Calculated properties

Task: estimate the DFT-HSE06 result for RbNiUS₃ (space group Cmcm, No. 63).
Answer: calculated energy band gap 1.82 eV

Task: estimate the DFT-HSE06 result for Al₈P₂As₄BiSb (space group I4̄2m, No. 121) (with the lattice vectors of Ga₈P₂As₄BiSb).
Answer: calculated minimum direct band gap 1.469 eV

Task: estimate the DFT-r2SCAN result for TiMnNi₂Ir₂Al₂ (space group P4̄m2, No. 115).
Answer: quadrupole asymmetry parameter for nickel 0.38, magnitude of the Ni quadrupole coupling constant 12.0 MHz and highest Ni NQR frequency 6.15 MHz

Task: estimate the DFT-r2SCAN result for La2MgSn2 (space group P4/mbm) (remark: metallic, and in good metals electrons carry most of the heat).
Answer: ratio of bulk to shear moduli (K/G) 1.49, longitudinal wave speed cL 4.23 km s⁻¹, vt 2.52 km s⁻¹, Debye velocity 2.79 km s⁻¹, Debye characteristic temperature 266 K and minimum lattice thermal conductivity 0.53 W/(m·K)

Q: What does r2SCAN+rVV10 give for melt-quenched amorphous (Al₂O₃)₀.₆₈₁(SiO₂)₀.₃₁₉ (remark: a learned potential made the glass; this method failed its lab check; its conductivities tend to be low)?
A: The Allen-Feldman thermal conductivity at 100 K is 0.517 W/(m·K), the Allen-Feldman thermal conductivity at 150 K is 0.813 W/(m·K), the Allen-Feldman thermal conductivity at 200 K is 1.04 W/(m·K), the Allen-Feldman thermal conductivity at 250 K is 1.21 W/(m·K), the Allen-Feldman thermal conductivity at 400 K is 1.50 W/(m·K) and the Allen-Feldman thermal conductivity at 500 K is 1.59 W/(m·K).

Task: estimate the HSE06 with r2SCAN's spin-orbit shift result for a vertical W₀.₇₅Mo₀.₂₅Se₂/ZrS₂ heterostructure of monolayers.
Answer: calculated Eg(ZrS₂) 1.98 eV and calculated Eg(Mo₀.₂₅W₀.₇₅Se₂) 1.74 eV

Q: What does r2SCAN+rVV10 give for the (1 1 1̄) AgInTeSe surface (space group Cc, No. 9) (Se termination above In, from the bulk band edges)?
A: The surface electron affinity χ is 5.00 eV.

Task: estimate the r2SCAN, harmonic result for AcHO (space group R3̄m, No. 166).
Answer: lowest Γ-point optical phonon frequency (r2SCAN, negative if imaginary) 76 cm⁻¹, r2SCAN maximum zone-center phonon frequency without the nonanalytic correction 881 cm⁻¹, r2SCAN minimum phonon frequency ω_min over cell-doubling modes (< 0 if imaginary) 37 cm⁻¹, r2SCAN imaginary soft-mode frequency (most negative value, 0 if none) 0 cm⁻¹, maximum phonon energy ħω_max (r²SCAN) 1016 cm⁻¹ and mean vibrational frequency from the r²SCAN functional 415 cm⁻¹

Task: estimate the SevenNet-0 (machine-learned potential) result for Al4Zr2C5 (space group R-3m) (+0.5% uniaxial strain along [1-100]).
Answer: V/N 12.2 A^3/atom
Experimentally, unstrained Al4Zr2C5 (R3m) has a volume of 11.86 Å³/atom (diffraction).

Task: estimate the r2SCAN+rVV10 result for Ba₂OS (space group Pnma, No. 62).
Answer: Bader partial charge averaged over Ba sites 1.45 e, Bader partial charge averaged over O sites -1.47 e and Bader partial charge averaged over S sites -1.44 e

Q: What does DFT-r2SCAN give for rock-salt LiBr (space group Fm3̄m, No. 225)?
A: The rigidity modulus μ of the isotropic aggregate is 19.8 GPa, the E_iso is 48.6 GPa, the polycrystalline Poisson's ratio ν is 0.225, the single-crystal elastic constant C11 is 51.6 GPa, the single-crystal elastic constant C12 is 18.5 GPa and the single-crystal elastic constant C13 is 18.5 GPa.
As measured, LiBr (Fm-3m) has a shear modulus of 15.02 GPa (NaCl structure, polycrystal, 298 K, Voigt-Reuss-Hill average of single-crystal constants, from single-crystal elastic constants), a Young's modulus of 37.67 GPa (NaCl structure, polycrystal, 298 K, Voigt-Reuss-Hill average of single-crystal constants, from single-crystal elastic constants), a Poisson's ratio of 0.256 (298 K, isotropic value quoted from compiled elastic data), a C11 of 39.4 GPa (300 K) and a C12 of 18.8 GPa (rock salt, single crystal).

Q: What does DFT-HSE06 give for NbO(AsO4) (space group P4/n)?
A: The calculated direct band gap is 4.96 eV.